Simulation summary

cubic Ir7Ti4Ge6 [Im-3m, cubic] by DFT (PBEsol) (remark: doubtful: the average over energy may be far from the value at the Fermi level itself, and can even change the other way) => density of states within about 0.4 eV of the Fermi level 0.756 states/eV per atom
triclinic ZnBaP2O7 [P-1, triclinic] by PBE+D3 => volume 13 Å³/atom; vs experiment: volume = 13.01 Å³/atom (diffraction)
orthorhombic Ga2Zn5La [Immm, orthorhombic], Sn_Ga, 1 of 8 replaced by PET-OMAD-S (machine-learned potential) => substitution energy 0.4 eV
cubic MgO [Fm-3m, cubic], shear strain of +3% between the [001] and [110] directions by HSE06 hybrid DFT => calculated band gap 6.4 eV; vs experiment: unstrained MgO (magnesia, Fm-3m): band gap = 7.8 eV
rhombohedral RuCa3O6 [R-3, rhombohedral], at T = 300 K by r2SCAN meta-GGA => frequency below which heat is carried in 100 nm grains (50%) 78 cm-1, frequency below which heat is carried in 100 nm grains (90%) 197 cm-1
tetragonal GaInCo2Fe2Ti2 [P-4m2, tetragonal] by r2SCAN meta-GGA => mean spins with what they induce (Fe) 1.49 μB, mean spins with what they induce (Co) 0.75 μB
tetragonal RhNiFe4 [P4/mmm, tetragonal] by r2SCAN meta-GGA => density 8.72 g/cm³, energy above competing phases 45 meV/atom, cohesive energy 4.89 eV/atom, states at Fermi level 0.86 per eV per atom
tetragonal Ga5PdCa [P4/mmm, tetragonal] by r2SCAN meta-GGA => wavelength (dip in reflectance) 410 nm, reflectance (dip in reflectance) 59 %
Fe2BiO [I41/amd] by r2SCAN meta-GGA => calculated band gap 0.0 eV
rhombohedral CrLa6O12 [R-3, rhombohedral] by HSE06 hybrid DFT => calculated least direct gap 2.05 eV, calculated band gap with spin-orbit coupling 2.04 eV
Cd3Hg2Te5 [R3m] by DFT-LDA => volume 34 Å³/atom
orthorhombic Pd3CaBa2O6 [Fmmm, orthorhombic], K_Ba, 8h site at (0, 0.23, 0), under the most favorable growth conditions for the defect by r²SCAN with HSE06 band edges (remark: further charges may be stable) => formation energy with Fermi level at valence band top (charge -1) 1.16 eV
monoclinic InP3O9 [Cc, monoclinic] by r2SCAN meta-GGA => elastic constant (C11) 114 GPa, elastic constant (C12) 37.0 GPa, elastic constant (C13) 19.8 GPa, elastic constant (C22) 107 GPa, elastic constant (C23) 32.5 GPa, elastic constant (C33) 71.0 GPa
orthorhombic Zn2MgO3 [Imm2, orthorhombic], at T = 300 K by r2SCAN meta-GGA => lattice thermal conductivity within one 100 nm grain (a) 21 W/(m K), lattice thermal conductivity within one 100 nm grain (b) 13 W/(m K), lattice thermal conductivity within one 100 nm grain (c) 14 W/(m K)
rhombohedral Fe3VNb2 [R-3m, rhombohedral] by r2SCAN meta-GGA => mean Bader charge (Nb) 0.70 e, mean Bader charge (V) 0.44 e, mean Bader charge (Fe) -0.61 e
HfZr2Ni4Bi2Sb2 [I-42m] by r2SCAN meta-GGA => electron mass (in the ab plane) 0.34 m_e, electron mass (along c) 0.92 m_e